First-principles data

formula & space group & theory & remark & formation energy [eV per atom] & measured \\
\hline
orthorhombic Ge3SeS2 & No. 46 & r2SCAN+rVV10 & - & -0.20 & - \\
tetragonal La2Pd2Al & No. 127 & DFT-r2SCAN & - & -0.79 & - \\
cubic Zn3BeTe4 & No. 215 & DFT-r2SCAN & - & -0.53 & - \\
rhombohedral Sr2AsI & No. 166 & DFT (LDA) & doubtful: it includes the strain energy of another functional's geometry & -1.61 & - \\
Ni3Sn-type lanthanum trialuminide & No. 194 & vdW-DF-cx & - & -0.45 & formation enthalpy -176 kJ/mol, or -0.456 eV/atom (powder, direct calorimetry) \\
δ-niobium mononitride & - & PET-MAD (a learned potential that was trained on r2SCAN), at its own relaxed structure and not DFT's & - & -1.10 & NbN (hexagonal): formation enthalpy -56.8 kcal/mol \\
Au5In4Bi & P3m1 & PET-OMAD-S (machine-learned potential) & - & -0.09 & - \\
orthorhombic MgPa2O6 & No. 71 & DFT-HSE06 & - & -3.55 & - \\